Calculated properties

hexagonal gallium iron oxide (FeGaO$_{3}$) (space group P6$_{3}$/mmc), moments alternating up-down-up-down by DFT (PBEsol) (remark: doubtful: the gap is so narrow that the bands may be crossed or inverted) → calculated band gap 0.09 eV; vs observed: FeGaO3 (orthorhombic Pna21): band gap = 2.2 eV (powder, 300 K, UV-vis diffuse reflectance)
cubic Ga$_{3}$Na$_{4}$Si$_{3}$O$_{12}$Br (space group P$\bar{4}$3n) by r2SCAN meta-GGA → vibrational free energy (50 K) 76 meV/atom, vibrational free energy (100 K) 74 meV/atom, vibrational free energy (200 K) 63 meV/atom, vibrational free energy (298 K) 46 meV/atom, vibrational free energy (600 K) -42 meV/atom, vibrational free energy (1000 K) -213 meV/atom
P63/mmc WB2(0001) on Im-3m W(110), fit 2 by r2SCAN+rVV10 → work of separation 6.68 J/m², shortest distance across 2.70 Å, contact potential -0.0938 eV
monoclinic Ga$_{9}$Ni$_{13}$ (space group C2/m) by r2SCAN meta-GGA → nearest neighbours (Ni–Ga) 2.36 Å, nearest neighbours (Ni–Ni) 2.46 Å
CaMg6Y2 (space group P6/mmm) by DFT (PBEsol) → elastic constant C33 54.19 GPa, elastic constant C44 12.51 GPa, Poisson's ratio (Hill average) 0.257, longitudinal speed of sound in a polycrystal 4.956 km/s, transverse speed of sound in a polycrystal 2.834 km/s, elastic Debye temperature 315.6 K
C10H21ClN2O (space group P21) by r2SCAN+rVV10 → electron density of states mass 11 m_e, effective density of conduction states at 300 K 8.8e+20 per cm³, distance to the next conduction band 0.00 eV, hole mass 3.9 m_e, hole density of states mass 5.0 m_e, effective density of valence states at 300 K 2.8e+20 per cm³
(10$\bar{1}$0)-oriented trigonal Zr$_{2}$N surface (space group P$\bar{3}$m1), 8.5 Å thin film by HSE06 hybrid DFT → calculated band gap 0.00 eV
monoclinic BiInLa$_{4}$ (space group C2/c) by r2SCAN meta-GGA → energy above hull 83 meV/atom, cohesive energy 4.02 eV/atom, density 7.13 g/cm³, formation energy with spin-orbit coupling -0.613 eV/atom
cubic PtSTe (space group F$\bar{4}$3m) by AM05 → calculated smallest direct gap 0.834 eV
monoclinic ordered GaSbSe$_{1.5}$Te$_{1.5}$ (space group P2/m) by rVV10 (remark: without LO-TO splitting) → highest zone-center phonon 185 cm⁻¹
Ba4BiTe2Br (space group I4/mmm) by r2SCAN+rVV10 → bulk over shear modulus 1.73, longitudinal sound speed 3.11 km/s, transverse sound speed 1.78 km/s, mean sound speed 1.98 km/s, Debye temperature 168 K, minimum lattice thermal conductivity 0.30 W/(m K)
monoclinic Nb$_{3}$YC$_{3}$ (space group C2/m) by r2SCAN meta-GGA → density 6.87 g/cm³, energy above competing phases 37 meV/atom, cohesive energy 7.21 eV/atom, states at Fermi level 0.36 per eV per atom